At the r²SCAN level, Cd2SnS3 [C2/c, monoclinic] shows an atomic volume of 22 Å³/atom.

According to r²SCAN, Nb2WMo [P4/mmm, tetragonal] has an atomic volume of 17 Å³/atom.

According to r²SCAN+rVV10, Co3PtTe8 [C2/m, monoclinic] has an atomic volume of 23 Å³/atom.

At the r²SCAN+rVV10 level, CsKCdCl4 [P21/m, monoclinic] shows an atomic volume of 33 Å³/atom.

According to CHGNet 0.3.0 (machine-learned potential), Ti6SeO5 [P-62m, hexagonal] has an atomic volume of 11 Å³/atom.

At the GGA-PBEsol level, YIn2Te2S2 [Cm] shows an atomic volume of 27 Å³/atom.

At the r²SCAN level, La2Ni2GeP [P-6m2, hexagonal] shows an atomic volume of 20 Å³/atom.

Experimentally, Se (R-3) at ambient pressure has a volume of 27.51 Å³/atom (diffraction). At the PET-OMat-S+D3(BJ) (machine-learned potential) level, rhombohedral Se [R-3, rhombohedral] (external pressure of 1.5 GPa) shows an atomic volume of 24 Å³/atom.

At the r²SCAN level, LiAgGa2Se3Te [P1] shows an atomic volume of 26 Å³/atom.

At the r²SCAN+rVV10 level, Rb2(O2)Br2 [P-3m1, trigonal] shows an atomic volume of 34 Å³/atom.

According to r²SCAN, Zr6C2NSe3 [C2/m, monoclinic] has an atomic volume of 16 Å³/atom.

According to PET-OMat-S (machine-learned potential), HfZrTi2Ta4Ge4 [Amm2, orthorhombic] has an atomic volume of 18 Å³/atom.

At the HSE level, CsRbV2P4 [F-43m, cubic] shows an atomic volume of 32 Å³/atom.

According to r²SCAN+rVV10, Fr2CeAg2Te4 [C2/m] has an atomic volume of 36 Å³/atom.

At the HSE level, In4AlAsSb4 [R3m, rhombohedral] shows an atomic volume of 33 Å³/atom.

At the PET-OMat-S (machine-learned potential) level, MgLa2FeO6 [C2/m, monoclinic] (external pressure of 6 GPa) shows an atomic volume of 11 Å³/atom.